Computed values

formula & space group & case & expt. & theory & remark & result \\
\hline
PbSnZnSe$_3$ & P2$_1$/m, monoclinic & - & - & HSE06 & - & calculated smallest valence-to-conduction band gap at the same k-point 1.472 eV \\
Pb$_4$ZnTeSe$_4$ & I4/m, tetragonal & - & - & HSE06 & - & calculated smallest valence-to-conduction band gap at the same k-point 1.542 eV \\
In$_3$Al$_2$Sb$_5$ & R3m, rhombohedral & - & - & mTASK & - & calculated smallest valence-to-conduction band gap at the same k-point 1.042 eV \\
InAl$_2$P$_2$As & I$\bar{4}$m2, tetragonal & -4.5% biaxial (110) strain at constant perpendicular cell length & - & GW (G0W0@r²SCAN) & - & calculated smallest valence-to-conduction band gap at the same k-point 2.315 eV \\
LiSb$_3$O$_4$Br$_2$ & Amm2, orthorhombic & (100) in-plane biaxial strain of -2% & - & HSE06 & - & calculated smallest valence-to-conduction band gap at the same k-point 3.561 eV; m$_h$* (harmonic average over directions) 0.737 m_e; strain energy per atom 5.806 meV per atom; average in-plane stress (tensile positive) -2.805 GPa \\
HfZrO$_4$ (HZO) & I$\bar{4}$m2, tetragonal & (001) in-plane biaxial strain of +1.5% & - & HSE06 & - & calculated smallest valence-to-conduction band gap at the same k-point 5.802 eV \\
MgSnBi2 & #122 & (110) surface plane, 9.5 Å film & - & HSEsol & - & calculated smallest valence-to-conduction band gap at the same k-point 0.930 eV \\
SrZnAsH & R-3m & - & - & PBEsol & - & calculated smallest valence-to-conduction band gap at the same k-point 1.466 eV \\
InAlPAs & Cm & - & - & HISS+SOC & - & calculated smallest valence-to-conduction band gap at the same k-point 2.232 eV \\
NaRbBi$_2$S$_4$ & C2, monoclinic & - & - & DSH & - & calculated smallest valence-to-conduction band gap at the same k-point 2.828 eV \\
α-tin selenide & - & uniaxial [100] strain of -1.6% & unstrained SnSe (orthorhombic (GeS-type, Pnma)): smallest direct gap 1.07 eV (single crystal, 20 K, photoreflectance) & HSE06 & - & calculated smallest valence-to-conduction band gap at the same k-point 1.305 eV \\
Ba$_3$Al$_4$O$_9$ & R$\bar{3}$m, rhombohedral & - & - & GW (G0W0@HSE06) & - & calculated smallest valence-to-conduction band gap at the same k-point 6.261 eV \\
Cs$_2$RbTlPd$_2$S$_4$ & Cm, monoclinic & +3.38% shear deformation between [001] and [010] & - & PBEsol & - & calculated smallest valence-to-conduction band gap at the same k-point 1.245 eV \\
chalcostibite copper antimony disulfide & Pnma, orthorhombic & - & smallest direct gap 1.6 eV (300 K, optical absorption) & HSE06 & - & calculated smallest valence-to-conduction band gap at the same k-point 1.700 eV \\
HgGa2S2Se2 & C2 & at 3 GPa & - & evGW0@r²SCAN & - & calculated smallest valence-to-conduction band gap at the same k-point 2.558 eV \\
In$_2$Te$_5$ (diindium pentatelluride) & I4/m, tetragonal & - & - & HSE06 & - & calculated smallest valence-to-conduction band gap at the same k-point 1.755 eV \\
ZnHg$_4$Se$_2$Te$_3$ & I$\bar{4}$m2, tetragonal & (001) in-plane biaxial strain of -0.5% & - & HSE06 & - & calculated smallest valence-to-conduction band gap at the same k-point 0.159 eV \\
HfZrSnS6 & #146 & on the lattice of HfTiSnS6 & - & HSE06+D3(BJ) & - & calculated smallest valence-to-conduction band gap at the same k-point 1.955 eV \\
Rb4AgH5 & R-3m & - & - & evGW@r²SCAN & - & calculated smallest valence-to-conduction band gap at the same k-point 3.701 eV \\
Ne (neon) & Im$\bar{3}$m, cubic & (001) in-plane biaxial strain of +1% & unstrained Ne (Fm-3m): optical gap 17.36 eV (n=1 exciton in VUV absorption) & r²SCAN+D3(BJ) & - & calculated smallest valence-to-conduction band gap at the same k-point 13.21 eV \\
InGaMgO$_4$ & R3m, rhombohedral & - & - & r²SCAN+D3(BJ) & - & calculated smallest valence-to-conduction band gap at the same k-point 2.950 eV \\
MgTiIrAl & F$\bar{4}$3m, cubic & - & - & WC & - & calculated smallest valence-to-conduction band gap at the same k-point 1.281 eV \\
Ga$_7$P$_3$As$_2$Sb$_2$ & R3m, rhombohedral & +2.4% shear deformation between [11$\bar{2}$0] and [0001] & - & HSE06 & - & calculated smallest valence-to-conduction band gap at the same k-point 0.311 eV; strain energy per atom 1.716 meV per atom; τ$_{shear}$ 0.978 GPa \\
ScAgTe$_2$ & R3m, rhombohedral & - & - & AM05 & doubtful: the gap is so narrow that the bands may be crossed or inverted & calculated smallest valence-to-conduction band gap at the same k-point 0.856 eV \\